Simulation summary

r2SCAN run on BiNdO4 in C2/c, No. 15 (remark: without LO-TO splitting) finished: highest zone-center phonon frequency = 637 cm⁻¹
LDA run on PtCu2Ti in Fm-3m, No. 225 (remark: without LO-TO splitting) finished: highest zone-center phonon frequency = 252 cm⁻¹
PBEsol run on L12 Pd3Sc (remark: without LO-TO splitting) finished: highest zone-center phonon frequency = 216 cm⁻¹
r2SCAN+rVV10 run on TaOCl2 in C2/m (remark: without LO-TO splitting) finished: highest zone-center phonon frequency = 461 cm⁻¹
PBEsol run on NiB in Cmcm (remark: without LO-TO splitting) finished: highest zone-center phonon frequency = 789 cm⁻¹
PET-MAD-S 1.6 (machine-learned potential) run on fluorite-type LaH2 in Fm-3m, +0.5% biaxial strain in the (001) plane (remark: without LO-TO splitting) finished: highest zone-center phonon frequency = 952 cm⁻¹
LDA run on ScNaS2 in R-3m, No. 166 (remark: without LO-TO splitting) finished: highest zone-center phonon frequency = 345 cm⁻¹
PBE run on rock salt lithium chloride (remark: without LO-TO splitting) finished: highest zone-center phonon frequency = 168 cm⁻¹ [experiment: LiCl (Fm-3m): highest zone-centre phonon = 201 cm⁻¹ (film, far-infrared transmission)]